{"compound": "AlAg2", "space_group": "I4/mmm, no. 139", "method": "EAM (force field)", "remark": "doubtful: it relaxed to a cell whose proportions differ from the given one's by over 8%", "cell volume per atom [Å³/atom]": 17}
{"compound": "D019 Ni3In", "system": "+4.5% biaxial strain in the (11-20) plane", "method": "PBEsol", "lowest zone-centre optic mode frequency (negative when imaginary) [cm⁻¹]": 83.40}
{"compound": "SrMgCu", "space_group": "P-62m", "method": "r²SCAN", "C11 [GPa]": 46.7, "C12 [GPa]": 26.2, "C13 [GPa]": 28.8, "C33 [GPa]": 52.1, "C44 [GPa]": 19.7}
{"compound": "10H-ZnS", "system": "+2.25% shear strain between [11-20] and [1-100]", "experimental value": "unstrained ZnS (β, F-43m): band gap = 3.66 eV", "method": "PBE0", "remark": "doubtful: the k-mesh, or the interpolation on it, may be too coarse", "calculated VBM–CBM gap [eV]": 4.0}
{"compound": "hcp Pr", "experimental value": "Pr (4-layer polytype, P63/mmc): bulk modulus = 28.8 GPa (CRC handbook value)", "method": "r²SCAN", "B_0 [GPa]": 22}
{"compound": "Zr2Al4C5", "space_group": "R-3m, no. 166", "system": "p-type transport", "method": "HSE06 with spin–orbit coupling", "thermopower at 300 K for a doping level of 1e+18 cm⁻³ [μV K⁻¹]": -10, "thermopower at 300 K for a doping level of 1e+19 cm⁻³ [μV K⁻¹]": -10, "thermopower at 300 K for a doping level of 1e+20 cm⁻³ [μV K⁻¹]": -11, "thermopower at 300 K for a doping level of 1e+21 cm⁻³ [μV K⁻¹]": -11}
{"compound": "Si0.9Al0.1OxNy glass (N/(N+O) = 0.2)", "method": "r2SCAN+rVV10", "remark": "a learned potential made the glass; this method failed its lab check; its conductivities tend to be low", "Allen-Feldman thermal conductivity at 300 K [W/(m·K)]": 1.02, "thermal diffusivity (300 K) [mm²/s]": 0.551}
{"compound": "Zn3Mn9O16", "space_group": "P-4m2, no. 115", "method": "r²SCAN", "frequency of the softest optical mode at the Brillouin-zone center [cm⁻¹]": 92}
{"compound": "Be2Zn3S4Se", "space_group": "I-4m2", "system": "+1.2% shear strain between [100] and [001]", "method": "PBEsol", "lowest zone-centre optic mode frequency (negative when imaginary) [cm⁻¹]": 72.01, "average high-frequency dielectric constant": 5.968, "directionally averaged long-wavelength refractive index": 2.443}
{"compound": "In4SnTe5", "space_group": "I4/mmm, no. 139", "system": "(001) surface, 15.5 Å film", "method": "PBEsol", "specific surface energy [J/m^2]": 0.3}
{"compound": "Sr2MgAsP", "space_group": "Cmc2_1, no. 36", "method": "r²SCAN", "powder d_eff [pm/V]": 2.91, "max. d_SHG (all polarizations parallel) [pm/V]": 4.85, "Miller's ratio [pm/V]": 0.012}
{"compound": "Al0.58Zr0.42OxNy glass (N/(N+O) = 0.47)", "method": "r2SCAN+rVV10", "remark": "a learned potential made the glass", "κ_min (Cahill-Pohl, 300 K) [W/(m·K)]": 1.3, "high-temperature k_min from the Cahill model [W/(m·K)]": 1.6, "compressional wave velocity [km/s]": 7.19, "shear wave speed [km/s]": 3.83}